DFT results

Compound  Space group  System  expt.  Theory  Result
Nb2FeRuSb2  P-4m2  -  -  PBEsol  crystal density 8.965 g cm⁻³; mean NN distance 2.581 Å; average distance from Fe to its 8 nearest neighbors 2.571 Å; average distance from Ru to its 8 nearest neighbors 2.635 Å
L12 TaRh3  -  -  volume = 14.38 Å³/atom (diffraction)  PET-OMAD-S (machine-learned potential)  average volume per atom 14 Å³ per atom
β-cristobalite SiO2  I-42d  -4.5% equibiaxial strain in (110)  unstrained SiO2 (P3221): volume = 12.56 Å³/atom (diffraction)  PET-OMAD-S (machine-learned potential)  average volume per atom 14 Å³ per atom
AlScIn2N4  R-3m  -  -  PBEsol  θD from elastic constants 620.8 K
FeBe3  I4/mmm  -  -  r2SCAN  average volume per atom 8 Å³ per atom
MgSe  Cmc2_1  -  -  PET-OMAD-S (machine-learned potential)  θD from elastic constants 210.5 K
Rb4ICl3  Pm-3m  -  -  PBE+D3  hole eff. mass (directional harmonic avg.) 1.395 m0; excess enthalpy over a mechanical mixture of Fm-3m RbCl and Fm-3m RbI 34.45 meV/atom
CoNiSi  F-43m  constrained to the PtNiSi lattice  -  PBE  magnetization M 0.6 Bohr magnetons per atom
BAlP2  P3m1  -  -  PBE0@PBE  theoretical bandgap 1.7 eV
Cs2HgNiCl6  I4/mmm  -  -  r2SCAN  average volume per atom 27 Å³ per atom
LiAg2CoF6  C2/m  -  -  r2SCAN+U  average volume per atom 12 Å³ per atom
In2GaN3  P-3m1  +3% equibiaxial strain in (0001)  -  r2SCAN  lowest q = 0 optical phonon frequency ν_opt (minus sign if imaginary) -73.44 cm⁻¹
AlCl3  C2/m  +1% equibiaxial strain in (001)  -  PBE+D3(BJ)  ε(0) 6
CrPSe4  C2/m  -  -  r2SCAN+rVV10  magnetization M 0.0 Bohr magnetons per atom
BiOF  P42/m  -  -  HSE06  formation enthalpy -1.7 eV per atom
(H3O)Cl·H2O  Pm  -  HCl(H2O)2 (solid, P21/c): density = 1.46 g/cm³  r2SCAN+rVV10  crystal density 1.46 g cm⁻³; E_compound − E_competing phases 13 meV/atom; cohesive energy (E_coh) 3.34 eV per atom
LiPt2  Fd-3m  -  -  PBEsol  magnetization M 0.0 Bohr magnetons per atom
LaGaGeI  R-3m  temperature: 300  -  Boltzmann equation in PET-MAD, on a structure that the potential relaxed and DFT didn't  orientationally averaged κph at T = 300 K from the BTE with MLIP force constants 4.52 W/m·K; Tr(κL)/3 of the isotope-pure crystal at 300 K from the phonon Boltzmann equation with an ML interatomic potential 4.55 W/m·K; average phonon broadening relative to mode frequency at 300 K from the BTE with a machine-learning force field 1.4 %; relative coherence contribution to the lattice thermal conductivity at 300 K (BTE, machine-learned potential) 4 %; fraction of the scattering of heat-carrying phonons arising from four-phonon (4ph) processes at 300 K in a Boltzmann transport calculation with a machine learning interatomic potential (MLIP) 8 %; phonon MFP at 50% of cumulative κL at 300 K from the Boltzmann transport equation with an MLIP 79.6 nm
Mg2Pt2SnSb  R3m  -  -  r2SCAN  theoretical bandgap 0.0 eV
CeTh2O6  I4/mmm  -  -  the Bethe-Salpeter equation (on r2SCAN's bands)  S1 exciton binding energy (BSE) 0.643 eV; energy offset ΔE of the lowest optically bright exciton from the lowest singlet state 90 meV; total oscillator strength f_tot of the first bright exciton 0.47 per nm³; energy of the lowest singlet exciton relative to the lowest triplet 16.6 meV
GaAlTeO6  P4_2nm  temperature: 300  -  PET-OMAD, anharmonic (SCPH), static frequency at 300 K, on a structure that the potential relaxed and DFT didn't  static frequency of the lowest-lying zone-centre optic mode at 300 K by SCPH with a machine-learning interatomic potential 120 cm⁻¹
calcite LuBO3  R-3c  -  a = 4.91, c = 16.21 Å (calcite, 298 K); LuBO3 (phase not stated): density = 6.9 g/cm³  PBEsol  unit-cell edge length a 4.921 Å; unit cell dimension c 16.08 Å; crystal density 6.908 g cm⁻³; mean NN distance 1.553 Å
HfTiSeS5  Pm  -  -  r2SCAN+rVV10  magnetization M 0.0 Bohr magnetons per atom
3R-CuRhO2  -  temperature: 300  -  Boltzmann equation in PBEsol  average κL (PBEsol, 300 K) 63.29 W/m·K